Simulation summary

Task: estimate the r²SCAN result for Li$_{2}$Cu$_{3}$(SeO$_{3}$)$_{2}$(SeO$_{4}$)$_{2}$ (space group #15).
Answer: entropy of lattice vibrations at 50 K 41 J/(mol K), entropy of lattice vibrations at 100 K 133 J/(mol K), entropy of lattice vibrations at 200 K 317 J/(mol K), entropy of lattice vibrations at 298 K 472 J/(mol K), entropy of lattice vibrations at 600 K 807 J/(mol K) and entropy of lattice vibrations at 1000 K 1083 J/(mol K)

Q: What does r²SCAN give for melilite-type Sr$_{2}$ZnGe$_{2}$OS$_{6}$?
A: The heat capacity at constant volume (50 K) is 74 J/(mol K), the heat capacity at constant volume (100 K) is 156 J/(mol K), the heat capacity at constant volume (200 K) is 235 J/(mol K), the heat capacity at constant volume (298 K) is 265 J/(mol K), the heat capacity at constant volume (600 K) is 289 J/(mol K) and the heat capacity at constant volume (1000 K) is 295 J/(mol K).

Q: What does PBEsol+DMFT give for the (100) facet of Co$_{3}$PtNi$_{2}$ (space group #12) (11.4 Å film)?
A: The electronic heat capacity coefficient is 155.76 mJ/(mol K²).

Q: What does r²SCAN give for ScW$_{2}$Mn$_{9}$ (space group #5)?
A: The energy above the ground-state hull is 161 meV/atom, the cohesion energy is 3.96 eV per atom, the electronic DOS g(E$_{F}$) is 0.71 per eV per atom, the band-structure Sommerfeld coefficient γ$_{band}$ is 20.2 mJ/(mol K²), the D$_{calc}$ is 8.70 g/cc and the formation energy per atom including spin-orbit coupling is 0.125 eV per atom.

Task: estimate the r²SCAN result for YSn2 (space group Cmmm).
Answer: energy above the ground-state hull 25 meV/atom, cohesion energy 4.16 eV per atom, electronic DOS g(E$_{F}$) 0.37 per eV per atom, band-structure Sommerfeld coefficient γ$_{band}$ 2.58 mJ/(mol K²), D$_{calc}$ 6.85 g/cc and formation energy per atom including spin-orbit coupling -0.616 eV per atom
Experiment gives YSn2 (Cmcm) a formation enthalpy of -194.5 kJ/mol (direct isoperibol calorimetry).

Q: What does r²SCAN give for hexagonal close-packed Ni?
A: The entropy of lattice vibrations at 50 K is 1.3 J/(mol K), the entropy of lattice vibrations at 100 K is 7.4 J/(mol K), the entropy of lattice vibrations at 200 K is 19.8 J/(mol K), the entropy of lattice vibrations at 298 K is 28.6 J/(mol K), the entropy of lattice vibrations at 600 K is 45.4 J/(mol K) and the entropy of lattice vibrations at 1000 K is 58.0 J/(mol K).
In the lab, Ni (fcc, Fm-3m) shows a standard entropy of 29.87 J/(mol K) (298 K).

Task: estimate the r²SCAN result for ScMg$_{3}$Rh$_{4}$ (space group #166).
Answer: energy above the ground-state hull 0.0 meV/atom, cohesion energy 4.53 eV per atom, electronic DOS g(E$_{F}$) 0.43 per eV per atom, band-structure Sommerfeld coefficient γ$_{band}$ 8.16 mJ/(mol K²) and D$_{calc}$ 7.25 g/cc

Task: estimate the r²SCAN result for Sc$_{6}$Al$_{2}$CN (space group #225).
Answer: energy above the ground-state hull 0.0 meV/atom, cohesion energy 5.33 eV per atom, electronic DOS g(E$_{F}$) 0.32 per eV per atom, band-structure Sommerfeld coefficient γ$_{band}$ 7.6 mJ/(mol K²) and D$_{calc}$ 3.29 g/cc

Task: estimate the PBEsol+DMFT result for Zr$_{2}$VReGe$_{2}$ (space group #115).
Answer: electronic heat capacity coefficient 11.838 mJ/(mol K²)

Task: estimate the PBEsol+DMFT result for SrCoSi (space group #129).
Answer: electronic heat capacity coefficient 4.248 mJ/(mol K²)

Q: What does r2SCAN+U give for SrLa$_{4}$Cr$_{5}$O$_{15}$ (space group #12)?
A: The energy above the ground-state hull is 27 meV/atom, the electronic DOS g(E$_{F}$) is 0.50 per eV per atom, the band-structure Sommerfeld coefficient γ$_{band}$ is 29.5 mJ/(mol K²) and the D$_{calc}$ is 6.57 g/cc.

Q: What does r2SCAN+rVV10 give for GeTeS glass (atomic ratio Ge:Te:S = 13:52:35) (remark: a learned potential made the glass)?
A: The vibrational entropy (300 K) is 5.06 k_B per atom and the zero-point energy per atom is 28.3 meV/atom.

Task: estimate the r²SCAN result for Fe5Pt (space group Cmmm).
Answer: energy above the ground-state hull 27 meV/atom, cohesion energy 4.97 eV per atom, electronic DOS g(E$_{F}$) 0.46 per eV per atom, band-structure Sommerfeld coefficient γ$_{band}$ 6.60 mJ/(mol K²), D$_{calc}$ 10.43 g/cc and formation energy per atom including spin-orbit coupling -0.132 eV per atom

Q: What does r²SCAN give for LaCu$_{2}$Al$_{3}$ (space group #191)?
A: The energy above the ground-state hull is 0.0 meV/atom, the cohesion energy is 4.23 eV per atom, the electronic DOS g(E$_{F}$) is 0.30 per eV per atom, the band-structure Sommerfeld coefficient γ$_{band}$ is 4.26 mJ/(mol K²) and the D$_{calc}$ is 5.45 g/cc.

Q: What does r²SCAN give for ScTiPt$_{6}$ (space group #123)?
A: The energy above the ground-state hull is 0.0 meV/atom, the cohesion energy is 6.39 eV per atom, the electronic DOS g(E$_{F}$) is 0.43 per eV per atom, the band-structure Sommerfeld coefficient γ$_{band}$ is 8.16 mJ/(mol K²), the D$_{calc}$ is 17.04 g/cc and the formation energy per atom including spin-orbit coupling is -1.016 eV per atom.

Q: What does r²SCAN give for NbCoCuAl (space group F-43m)?
A: The softest optical mode frequency at q = 0 (negative if unstable) is 141.6 1/cm, the linear CTE α$_{avg}$ (300 K) is 9.308 ×10⁻⁶ K⁻¹, the Grüneisen γ(300 K) is 1.890, the Cp (300 K) is 93.00 J/(mol K) and the entropy at 298.15 K is 120.16 J/(mol K).